Calculated properties

Task: estimate the r2SCAN result for cubic Al₃NdPb₂O₈ (space group Pn3̄m, no. 224).
Answer: S_vib at 50 K 41 J/(mol K), S_vib at 100 K 105 J/(mol K), S_vib at 200 K 223 J/(mol K), S_vib at 298 K 318 J/(mol K), S_vib at 600 K 524 J/(mol K) and S_vib at 1000 K 692 J/(mol K)

Task: estimate the r2SCAN result for tetragonal Sc₅Ge₂Bi (space group I4/mcm, no. 140).
Answer: E_hull 46 meV per atom, cohesive energy (E_coh) 4.58 eV/atom, electronic DOS g(E_F) 0.69 per eV per atom, γ_band 12.96 mJ/(mol K²), ρ_calc 5.53 g/cm³ and formation energy per atom including spin-orbit coupling -0.797 eV/atom

Q: What does r2SCAN+rVV10 give for In2GeS (space group I-42d)?
A: The S_vib at 50 K is 25.6 J/(mol K), the S_vib at 100 K is 60.4 J/(mol K), the S_vib at 200 K is 114.4 J/(mol K), the S_vib at 298 K is 151.2 J/(mol K), the S_vib at 600 K is 218.8 J/(mol K) and the S_vib at 1000 K is 269.2 J/(mol K).

Q: What does r2SCAN give for tetragonal SnZn₄Au₂ (space group P4₂/mnm, no. 136)?
A: The E_hull is 99 meV per atom, the cohesive energy (E_coh) is 2.36 eV/atom, the electronic DOS g(E_F) is 0.32 per eV per atom, the γ_band is 5.25 mJ/(mol K²), the ρ_calc is 10.26 g/cm³ and the formation energy per atom including spin-orbit coupling is -0.080 eV/atom.

Q: What does r2SCAN give for monoclinic Zn₂IrLa₈ (space group C2/m, no. 12)?
A: The E_hull is 40 meV per atom, the cohesive energy (E_coh) is 4.06 eV/atom, the electronic DOS g(E_F) is 0.84 per eV per atom, the γ_band is 21.9 mJ/(mol K²), the ρ_calc is 7.09 g/cm³ and the formation energy per atom including spin-orbit coupling is -0.282 eV/atom.

Q: What does r2SCAN give for orthorhombic MgCu₂SiSe₂S₂ (space group Fmm2, no. 42)?
A: The S_vib at 50 K is 28.8 J/(mol K), the S_vib at 100 K is 84.0 J/(mol K), the S_vib at 200 K is 177.6 J/(mol K), the S_vib at 298 K is 245.6 J/(mol K), the S_vib at 600 K is 376.8 J/(mol K) and the S_vib at 1000 K is 476.8 J/(mol K).

Task: estimate the r2SCAN result for tetragonal Re₃U₅C₈ (space group P4/mbm, no. 127).
Answer: E_hull 0.0 meV per atom, cohesive energy (E_coh) 7.22 eV/atom, electronic DOS g(E_F) 0.60 per eV per atom, γ_band 22.6 mJ/(mol K²), ρ_calc 14.34 g/cm³ and formation energy per atom including spin-orbit coupling -0.334 eV/atom

Task: estimate the r2SCAN result for monoclinic SnNiBa (space group P2₁/c, no. 14).
Answer: E_hull 65 meV per atom, cohesive energy (E_coh) 3.82 eV/atom, electronic DOS g(E_F) 0.32 per eV per atom, γ_band 2.28 mJ/(mol K²), ρ_calc 6.32 g/cm³ and formation energy per atom including spin-orbit coupling -0.501 eV/atom

Q: What does PBEsol+DMFT give for orthorhombic GaRuMg (space group Pmmm, no. 47)?
A: The Sommerfeld coefficient γ is 4.446 mJ/(mol K²).

Q: What does r2SCAN+rVV10, harmonic give for monoclinic Ti₆Sc₁₃RbS₃₂ (space group P2/m, no. 10)?
A: The upper-to-lower edge frequency ratio of the lowest phonon band gap (r2SCAN, 1 if no gap) is 1, the E_ZPE (r2SCAN) is 43.0 meV per atom and the r2SCAN vibrational entropy at 298 K is 1362 J/(mol K).

Q: What does r2SCAN give for tetragonal PtCaP (space group I4₁md, no. 109)?
A: The E_hull is 22 meV per atom, the cohesive energy (E_coh) is 4.98 eV/atom, the electronic DOS g(E_F) is 0.35 per eV per atom, the γ_band is 2.46 mJ/(mol K²), the ρ_calc is 7.49 g/cm³ and the formation energy per atom including spin-orbit coupling is -1.253 eV/atom.

Q: What does r2SCAN give for monoclinic RhNi₆Mo₂ (space group C2/m, no. 12)?
A: The E_hull is 29 meV per atom, the cohesive energy (E_coh) is 5.01 eV/atom, the electronic DOS g(E_F) is 0.59 per eV per atom, the γ_band is 12.60 mJ/(mol K²) and the ρ_calc is 10.09 g/cm³.

Task: estimate the PBEsol+DMFT result for monoclinic MoTa₂ZrSiGe (space group C2, no. 5).
Answer: Sommerfeld coefficient γ 8.952 mJ/(mol K²)

Task: estimate the PBEsol+DMFT result for orthorhombic NiRuCoAl (space group Pmmm, no. 47).
Answer: Sommerfeld coefficient γ 77.44 mJ/(mol K²)

Task: estimate the r2SCAN result for monoclinic Ge₃SiO₈ (space group P2/m, no. 10).
Answer: lowest zone-centre optic mode frequency (negative when imaginary) 166.5 cm⁻¹, directionally averaged linear coefficient of thermal expansion (CTE) at room temperature 4.603 ppm/°C, heat-capacity-weighted average of the mode Grüneisen parameters at room temperature 1.201, isobaric heat capacity C_p at room temperature 194.4 J/(mol K) and entropy S at T = 298.15 K 146.9 J/(mol K)

Task: estimate the r2SCAN result for TiNbCo4 (space group F-43m).
Answer: E_hull 60 meV per atom, cohesive energy (E_coh) 5.12 eV/atom, electronic DOS g(E_F) 1.04 per eV per atom, γ_band 14.64 mJ/(mol K²) and ρ_calc 8.23 g/cm³

Task: estimate the PBEsol+DMFT result for ZrNiB4 (space group Cmmm).
Answer: Sommerfeld coefficient γ 3.852 mJ/(mol K²)

Q: What does r2SCAN give for monoclinic MnSbSe (space group P2₁/c, no. 14)?
A: The E_hull is 216 meV per atom, the cohesive energy (E_coh) is 3.18 eV/atom, the electronic DOS g(E_F) is 0.24 per eV per atom, the γ_band is 1.68 mJ/(mol K²), the ρ_calc is 5.92 g/cm³ and the formation energy per atom including spin-orbit coupling is -0.410 eV/atom.

Q: What does PBEsol+DMFT give for WMn2 (space group Fd-3m)?
A: The Sommerfeld coefficient γ is 9.801 mJ/(mol K²).

Task: estimate the r2SCAN result for tetragonal AlZnAu₂Sr (space group I4̄m2, no. 119).
Answer: E_hull 10 meV per atom, cohesive energy (E_coh) 3.36 eV/atom, electronic DOS g(E_F) 0.47 per eV per atom, γ_band 5.60 mJ/(mol K²), ρ_calc 8.88 g/cm³ and formation energy per atom including spin-orbit coupling -0.646 eV/atom

Task: estimate the PBEsol+DMFT result for orthorhombic Cu₃CdRh₂ (space group Cmmm, no. 65) (lattice parameters set to Rh₂CdZn₃ values).
Answer: Sommerfeld coefficient γ 24.756 mJ/(mol K²)

Task: estimate the r2SCAN result for orthorhombic Au₃CuLa (space group Cmcm, no. 63).
Answer: E_hull 100 meV per atom, cohesive energy (E_coh) 4.14 eV/atom, electronic DOS g(E_F) 0.38 per eV per atom, γ_band 4.50 mJ/(mol K²), ρ_calc 12.57 g/cm³ and formation energy per atom including spin-orbit coupling -0.526 eV/atom

Task: estimate the r2SCAN result for hexagonal GaHf₄C₂P (space group P6̄m2, no. 187).
Answer: E_hull 48 meV per atom, cohesive energy (E_coh) 6.89 eV/atom, electronic DOS g(E_F) 0.31 per eV per atom, γ_band 5.92 mJ/(mol K²), ρ_calc 11.09 g/cm³ and formation energy per atom including spin-orbit coupling -1.027 eV/atom

Q: What does PBEsol+DMFT give for rhombohedral Au₂CoIrSc₄ (space group R3̄m, no. 166)?
A: The Sommerfeld coefficient γ is 17.312 mJ/(mol K²).

Q: What does r2SCAN give for orthorhombic TiY (space group Pbcm, no. 57)?
A: The E_hull is 94 meV per atom, the cohesive energy (E_coh) is 4.31 eV/atom, the electronic DOS g(E_F) is 0.18 per eV per atom, the γ_band is 0.84 mJ/(mol K²) and the ρ_calc is 4.42 g/cm³.

Q: What does r2SCAN give for monoclinic AgCuMg₂As₂ (space group Pm, no. 6)?
A: The E_hull is 128 meV per atom, the cohesive energy (E_coh) is 2.97 eV/atom, the electronic DOS g(E_F) is 0.03 per eV per atom, the γ_band is 0.42 mJ/(mol K²) and the ρ_calc is 5.54 g/cm³.

Task: estimate the r2SCAN result for rhombohedral Mn₄TaSc (space group R3m, no. 160).
Answer: E_hull 83 meV per atom, cohesive energy (E_coh) 4.18 eV/atom, electronic DOS g(E_F) 0.55 per eV per atom, γ_band 7.74 mJ/(mol K²), ρ_calc 8.30 g/cm³ and formation energy per atom including spin-orbit coupling -0.037 eV/atom

Task: estimate the r2SCAN+rVV10 result for monoclinic H₃PO₄ (space group P2₁/c, no. 14).
Answer: heat capacity C_v at 50 K 20.0 J/(mol K), heat capacity C_v at 100 K 40.0 J/(mol K), heat capacity C_v at 200 K 69.6 J/(mol K), heat capacity C_v at 298 K 94.4 J/(mol K), heat capacity C_v at 600 K 140.8 J/(mol K) and heat capacity C_v at 1000 K 165.6 J/(mol K)
Experiment gives it a heat capacity of 25.35 cal/(mol K) (single crystal, 298.16 K, calorimetry).

Q: What does r2SCAN give for NbMn2Ga5 (space group I4/mmm)?
A: The E_hull is 57 meV per atom, the cohesive energy (E_coh) is 3.62 eV/atom, the electronic DOS g(E_F) is 0.41 per eV per atom, the γ_band is 7.76 mJ/(mol K²) and the ρ_calc is 7.79 g/cm³.

Q: What does first-order quasi-harmonic phonons in HSE06 (with r2SCAN's k-mesh correction) give for cubic Nd₃Te₄ (space group I4̄3d, no. 220)?
A: The α_L (directional avg., 300 K, HSE06) is 22.0 ppm/°C, the HSE06-calculated mean Grüneisen constant at room temperature is 2.73, the HSE06 thermal pressure coefficient at room temperature is 3.67 MPa/K, the HSE06-calculated bulk modulus in the Reuss approximation at room temperature is 51.7 GPa, the constant-pressure heat capacity C_p at room temperature (HSE06) is 184.1 J/(mol K) and the mean atomic volume at room temperature from the HSE06 hybrid functional with lattice vibrations included is 31.28 Å^3/atom.
Experimentally, it has a volume of 29.95 Å³/atom (diffraction).

Q: What does first-order quasi-harmonic phonons in HSE06 (with r2SCAN's k-mesh correction) give for CuAl2-type NiTa₂ (space group I4/mcm, no. 140)?
A: The α_L (directional avg., 300 K, HSE06) is 6.3 ppm/°C, the HSE06 mean CLTE, 300 K to 1000 K is 6.6 ppm/°C, the HSE06-calculated mean Grüneisen constant at room temperature is 1.70, the HSE06 thermal pressure coefficient at room temperature is 4.38 MPa/K, the HSE06-calculated bulk modulus in the Reuss approximation at room temperature is 227.6 GPa and the constant-pressure heat capacity C_p at room temperature (HSE06) is 72.9 J/(mol K).

Q: What does r2SCAN give for monoclinic MoNb₆Ta₃ (space group P2₁/m, no. 11)?
A: The E_hull is 22 meV per atom, the cohesive energy (E_coh) is 6.84 eV/atom, the electronic DOS g(E_F) is 1.16 per eV per atom, the γ_band is 27.4 mJ/(mol K²), the ρ_calc is 11.19 g/cm³ and the formation energy per atom including spin-orbit coupling is -0.030 eV/atom.